palladium in #225 (under 10 GPa) was studied in GGA-PBEsol, where its electron-phonon coupling strength λ equals 0.318 and its 300 K electron mean free path equals 8.607 nm. Hf3H2S2 in #166 was studied in GGA-PBEsol, where its ρ equals 10.92 g/cc and its N(E_F) equals 0.34 per eV per atom. Li5H4F in #160 was studied in r2SCAN meta-GGA, where its heat of formation equals -1.0 eV per atom. Within HSE06 hybrid DFT, La2CuAuSe4 in Pma2 is found to have a calculated E_g of 1.7 eV. Sc2RhBr2 in I4/mmm was studied in r2SCAN+rVV10, where its heat of formation equals -1.3 eV per atom. zinc-blende cadmium(II) selenide in #216 was studied in r2SCAN meta-GGA, where its cell volume per atom equals 29 Å³/atom. In experiments on CdSe (P63mc), the volume is 28.05 Å³/atom (diffraction). half-Heusler SnCoTa was studied in r2SCAN meta-GGA, where its net magnetic moment μ equals 0.0 Bohr magnetons per atom. Within HSE06 hybrid DFT, Zr2LiTe3 in #160 is found to have a heat of formation of -1.1 eV per atom. Within rev-vdW-DF2, a 2D slab of hafnium(IV) telluride in #164 (5-layer stack) is found to have a cleaving energy of 0.4 J m-2. Within HSE06+D3, HgI in R3m is found to have a net magnetic moment μ of 0.0 Bohr magnetons per atom. Within GLLB-SC, caesium silver antimony chloride double perovskite ((111) in-plane biaxial strain of +1.2%) (remark: doubtful) is found to have a m_e* of 0.36 m0. cadmium aluminum sulfide in #121 was studied in r2SCAN meta-GGA, where its ρ equals 3.11 g/cc and its atomization energy per atom equals 4.00 eV per atom. Experimentally, CdAl2S4 (thiogallate, I-4) has a density of 3.06 g/cm³.